compound  space group  system  method  remark  result  expt.
Ba₂BiCu₄O₈  Cmmm, #65  -  r2SCAN  metallic, and in good metals electrons carry most of the heat  bulk over shear modulus 2.48; longitudinal sound speed 5.09 km/s; transverse sound speed 2.61 km/s; mean sound speed 2.92 km/s; Debye temperature 362 K; minimum lattice thermal conductivity 1.0 W/(m K)  -
AgAlGeS₄  I-4, #82  conduction-band electrons  r2SCAN + spin-orbit coupling  -  Seebeck coefficient at 300 K (doping 1e+18 per cm³) -670 μV/K; Seebeck coefficient at 300 K (doping 1e+19 per cm³) -472 μV/K; Seebeck coefficient at 300 K (doping 1e+20 per cm³) -277 μV/K; Seebeck coefficient at 300 K (doping 1e+21 per cm³) -108 μV/K  -
a-Ta-Al-Hf-Si-O (cation ratio Ta:Al:Hf:Si = 44:36:13:7)  -  -  r2SCAN+rVV10  a learned potential made the glass  electronic dielectric constant 3.52; static dielectric constant 12.2  -
orthorhombic tridymite (SiO2)  C2221  -3% uniaxial strain along [001]  PBEsol  -  computed smallest direct gap 5.645 eV  unstrained SiO2 (P42/mnm): optical gap = 8.75 eV (single crystal, 290 K, optical absorption threshold)
FeTl12  Im-3  -  PBEsol  -  formation energy 0.2 eV per atom  -
Ba₂F₈Re  C2/m, #12  -  r2SCAN  -  largest spin moment within a sphere 1.46 μB  -
Bi₂MgTiO₆ (bismuth magnesium titanate)  P2₁/c, #14  -  r2SCAN + spin-orbit coupling  -  valence spin splitting 0.00 meV; valence spin splitting coefficient α 0.00 eV Å; conduction spin splitting 0.00 meV; conduction spin splitting coefficient α 0.00 eV Å  -
InO₆RuSr₂  P2₁/c, #14  absolute temperature 300 K  r2SCAN  -  lattice thermal conductivity within one 100 nm grain (a) 2.7 W/(m K); lattice thermal conductivity within one 100 nm grain (b) 2.6 W/(m K); lattice thermal conductivity within one 100 nm grain (c) 2.7 W/(m K)  -
Cu2HgSiSeS3  Cm  at 300 K  r2SCAN  -  lattice thermal conductivity within one 100 nm grain (a) 1.0 W/(m K); lattice thermal conductivity within one 100 nm grain (b) 0.93 W/(m K); lattice thermal conductivity within one 100 nm grain (c) 0.78 W/(m K)  -
Ni₅Ta  Cmmm, #65  biaxial ε_∥ = -0.75%, (001) plane  r2SCAN  -  lowest optical phonon at the zone centre (negative if imaginary) 150.6 cm⁻¹  -
BLa₃N₂O₃  Pnma, #62  absolute temperature 600 K  r2SCAN  -  frequency below which heat is carried in 100 nm grains (50%) 66 cm-1; frequency below which heat is carried in 100 nm grains (90%) 352 cm-1  -
Zn4MnSe5  I-4  -  r2SCAN+rVV10 shifted to the HSE06 gap  -  computed onset above band gap 0.03 eV; onset of direct absorption at 10 per μm 3.60 eV; direct absorption at 589 nm 0.00 per μm; efficiency of an ideal solar cell 0.5 μm thick by direct absorption 9.7 %  -
WOCl₄ (tungsten(VI) oxytetrachloride)  I4, #79  -  r2SCAN and r2SCAN+rVV10  -  refractive indices for light polarised (across c) 2.070; refractive indices for light polarised (along c) 1.966  -
C₁₄H₁₀Br₂CoN₂S₂  P2/c, #13  -  r2SCAN+rVV10  -  hole mass (at 5° from the normal to the ab plane) 45 m_e  -
Fe₃Sb₈Zn  P2/m, #10  -  r2SCAN  -  net magnetic moment 0.1 μB per atom  -
Cu₇Rh  P4/mmm, #123  -  GFN1-xTB (tight binding)  -  bulk modulus 85 GPa  -